{"formula": "NiSO4", "sg": "Cmcm", "xc": "HSE06", "optical permittivity ε_opt": 2.99, "refraction index": 1.73, "birefringence magnitude": 0.024, "reflectance in the transparent region below the gap": 0.071, "clamped-ion polarisability [Å³ per formula unit]": 6.11, "experiment": "refractive index 1.723 (powder, at 589 nm, greatest principal value, grain immersion in white light)"}
{"formula": "Al₂GeO₅", "sg": "Cmcm", "xc": "r2SCAN", "min. optical phonon freq. at Γ (imag. as negative) [cm⁻¹]": 162.3, "average high-frequency dielectric constant": 3.180, "polarization-averaged long-wavelength refractive index": 1.783}
{"formula": "ordered Sc₀.₈₇₅In₀.₁₂₅N", "sg": "P4/mmm", "xc": "PET-OMAD-S (machine-learned potential)", "formation enthalpy [eV/atom]": -1.80}
{"formula": "Ta₂RuAu", "sg": "I4/mmm", "xc": "r2SCAN", "bulk modulus B_0 [GPa]": 244}
{"formula": "AgBi₂Se₃Cl", "sg": "P2₁/m", "case": "Cl on the Se site, at (0.2, 0.25, 0.66), Wyckoff 2e, for the growth condition that minimizes the defect's E_f", "xc": "r2SCAN+rVV10 with HSE06 band edges", "formation energy E_f of the defect with charge +1 for a Fermi level at the top of the valence band [eV]": -0.49, "formation energy E_f of the defect with charge 0 for a Fermi level at the top of the valence band [eV]": 0.61}
{"formula": "ordered Mg₀.₂Hg₀.₈S", "sg": "I-4m2", "xc": "r2SCAN+rVV10", "high-frequency edge of the phonon DOS [cm⁻¹]": 369, "maximum longitudinal phonon frequency at the Gamma point [cm⁻¹]": 368}
{"formula": "Cs₂Ga₂As₂O", "sg": "C2/m", "case": "shear strain of +4.5% between the [100] and [010] directions", "xc": "PBEsol", "min. optical phonon freq. at Γ (imag. as negative) [cm⁻¹]": 49.67}
{"formula": "SrCoGe", "sg": "P4/nmm", "xc": "r2SCAN+rVV10", "average QTAIM atomic volume of Sr [Å3]": 26.9, "average QTAIM atomic volume of Co [Å3]": 14.4, "average QTAIM atomic volume of Ge [Å3]": 30.6}
{"formula": "PbO2", "sg": "I4/m", "xc": "r2SCAN", "per-atom electron population of the occupied Pb(6s) states": 1.0, "Pb 6s-band center vs. VBM (occupied states) [eV]": -6.54, "per-atom electron population of the occupied Pb(6p) states": 0.9, "Pb 6p-band center vs. VBM (occupied states) [eV]": -2.78, "per-atom electron population of the occupied O(2p) states": 4.9, "O 2p-band center vs. VBM (occupied states) [eV]": -1.55}
{"formula": "Li2Nb2FeRuPb2", "sg": "P-4m2", "case": "2 + 2 superlattice", "xc": "HSE06", "formation enthalpy [eV/atom]": 0.07}
{"formula": "Cs₂RbFeF₆", "sg": "I4/m", "case": "non-spin-polarized", "xc": "LDA", "remark": "doubtful: it includes the strain energy of another functional's geometry", "energy relative to the ferromagnetically initialized state [meV per Fe atom]": 558.3}
{"formula": "TmAgS₂", "sg": "I4₁md", "xc": "r2SCAN", "crystal density [g/cc]": 6.66}
{"formula": "Ba₂YGaS₅", "sg": "P-1", "case": "free carriers (electrons)", "xc": "HSE06 + SOC", "absolute Seebeck coefficient S(T = 300 K) at doping level N = 1e+18 cm⁻³ [μV/K]": -434, "absolute Seebeck coefficient S(T = 300 K) at doping level N = 1e+19 cm⁻³ [μV/K]": -241, "absolute Seebeck coefficient S(T = 300 K) at doping level N = 1e+20 cm⁻³ [μV/K]": -84}
{"formula": "NaPuO(AsO4)", "sg": "C2/c", "xc": "r2SCAN", "electron DOS effective mass [m_0]": 8.6, "CB effective density of states at 300 K [per cm³]": 6.3e+20, "energy of the next same-spin conduction band above the lowest conduction band [eV]": 0.17, "energy offset to the CBM of the other spin channel [eV]": 1.36, "hole effective mass m_h* [m_0]": 5.8, "valence-band density-of-states effective mass [m_0]": 10}
{"formula": "HfTaTe₄", "sg": "C2/m", "xc": "r2SCAN+rVV10", "density of electronic states at ε_F [per eV per atom]": 0.45}
{"formula": "SrCaNF", "sg": "R3m", "case": "Nd replacing Ca", "xc": "r2SCAN with HSE06 band edges", "remark": "4f levels left out", "transition level ε(+/0) measured from the VBM [eV]": 2.64, "transition level ε(+/0) measured down from the CBM [eV]": 0.21}
{"formula": "Sc₄CoAu₃", "sg": "P4/mmm", "xc": "r2SCAN", "total magnetic moment per atom [Bohr magnetons per atom]": 0.09}
{"formula": "Bi₂MnPd₃O₈", "sg": "P-1", "xc": "r2SCAN+U", "remark": "metallic, and in good metals electrons carry most of the heat", "K/μ": 2.06, "compressional wave velocity [km s⁻¹]": 4.60, "sound velocity v_T (shear mode) [km s⁻¹]": 2.50, "average sound speed v_avg [km s⁻¹]": 2.79, "Debye temperature [K]": 356, "minimum lattice thermal conductivity [W m-1 K-1]": 0.99}
{"formula": "Sc₁₄HfIn", "sg": "P4/mmm", "xc": "r2SCAN", "density of electronic states at ε_F [per eV per atom]": 1.26}
{"formula": "L12 TaCo₃", "xc": "r2SCAN", "crystal density [g/cc]": 12.54, "density of states at the Fermi energy [per eV per atom]": 0.67, "experiment": "density 12.25 g/cm³ (α, Cu3Au type, X-ray density, metastable phase, X-ray diffraction)"}
{"formula": "Ca₂IrSn₈", "sg": "P4/mmm", "xc": "r2SCAN", "L* (CIELAB colour)": 87, "colour parameter a*": -1, "color parameter b*": 5, "C*_ab": 5}
{"formula": "CeCrZrO₆", "sg": "P4₂nm", "xc": "r2SCAN+U", "E_hull [meV per atom]": 199, "crystal density [g/cc]": 5.58}
{"formula": "Tl₃Cd₂SbO₆", "sg": "C2/m", "xc": "r2SCAN", "EFG tensor eigenvalue V_zz for Cd [×10²¹ V/m²]": 9.06, "EFG asymmetry parameter η at the Cd site": 0.87, "EFG tensor eigenvalue V_zz for Sb [×10²¹ V/m²]": 4.57, "EFG asymmetry parameter η at the Sb site": 0.54, "absolute value of eQV_zz/h at the antimony nucleus [MHz]": 60.1, "highest ν_NQR(Sb) [MHz]": 17.1}
{"formula": "Sc₂O", "sg": "P6₃mc", "xc": "PBEsol", "near-Fermi-level density of states (DOS, window half-width ≈ 0.2 eV) [states/eV per atom]": 0.861, "directionally averaged bare plasma frequency [eV]": 2.851, "free-carrier plasma energy in the ab plane [eV]": 2.944, "Drude plasma frequency for light polarized along c [eV]": 2.655, "bulk resistivity × MFP, directional mean [10⁻¹⁶ Ω m²]": 13.94, "in-plane ρλ product [10⁻¹⁶ Ω m²]": 13.64}
{"formula": "Ba₃Rh₄Ge₁₆", "sg": "I4/mmm", "xc": "r2SCAN", "bulk modulus B_0 [GPa]": 86}
{"formula": "In4BiAs3", "sg": "P-43m", "xc": "r2SCAN+rVV10", "atomic volume [Å³ per atom]": 30.4}
{"formula": "P63/mmc MoTe2(0001) on Pnma SnS(100)", "xc": "r2SCAN+rVV10 with HSE06 band edges", "valence band offset E_v(film) − E_v(substrate) [eV]": -0.36}
{"formula": "ZnGaSnBi₃", "sg": "Imm2", "case": "at the lattice parameters of ZnGaSnSb₃", "xc": "r2SCAN", "bulk modulus B_0 [GPa]": 63}
{"formula": "MgNiAu₂O₆", "sg": "C2/c", "xc": "r2SCAN+U", "remark": "metallic, and in good metals electrons carry most of the heat", "K/μ": 2.12, "compressional wave velocity [km s⁻¹]": 4.96, "sound velocity v_T (shear mode) [km s⁻¹]": 2.67, "average sound speed v_avg [km s⁻¹]": 2.98, "Debye temperature [K]": 392, "minimum lattice thermal conductivity [W m-1 K-1]": 1.1}
{"formula": "NiScAlO4", "sg": "Imma", "xc": "r2SCAN+U", "average net Bader charge per Ni atom [e]": 1.30, "average net Bader charge per Sc atom [e]": 2.09, "average net Bader charge per Al atom [e]": 2.56, "average net Bader charge per O atom [e]": -1.49}
{"formula": "NbMo₅", "sg": "Cmmm", "xc": "HSE03", "near-Fermi-level density of states (DOS, window half-width ≈ 0.2 eV) [states/eV per atom]": 0.459, "G_VRH [GPa]": 129.5, "Young's modulus (Voigt–Reuss–Hill average) [GPa]": 334.8, "Poisson's ratio ν_H in the Hill approximation": 0.292, "v_L (polycrystal) [km s⁻¹]": 6.628, "isotropic aggregate V_S [km s⁻¹]": 3.591}
{"formula": "ZrMnPt₆", "sg": "P4/mmm", "xc": "r2SCAN", "d ln μ/d ln V of the magnetic moment μ": 0.38, "B [GPa]": 231}